{"formula": "fcc iridium", "sg": "Fm-3m", "measured": "Sommerfeld coefficient = 3.3 mJ/(mol K²) (low temperature)", "xc": "DFT-r2SCAN", "London penetration length [nm]": 22, "coherence length [nm]": 1400, "renormalized Sommerfeld coefficient γ_0(1 + λ_ep) [mJ/(K² mol of formula units)]": 2.9, "density of states at the Fermi level for both spins [per eV per atom]": 0.86, "plasma frequency [eV]": 10.8, "root-mean-square Fermi velocity [×10⁶ m/s]": 0.86}
{"formula": "face-centered cubic metallic lithium", "measured": "Li (Im-3m): plasma energy = 6.4 eV (Drude fit to optical data); Li (bcc, Im-3m): Sommerfeld coefficient = 1.63 mJ/(mol K²)", "xc": "DFT-r2SCAN", "London penetration length [nm]": 33, "coherence length [nm]": 5700, "renormalized Sommerfeld coefficient γ_0(1 + λ_ep) [mJ/(K² mol of formula units)]": 1.5, "density of states at the Fermi level for both spins [per eV per atom]": 0.47, "plasma frequency [eV]": 6.9, "root-mean-square Fermi velocity [×10⁶ m/s]": 0.90}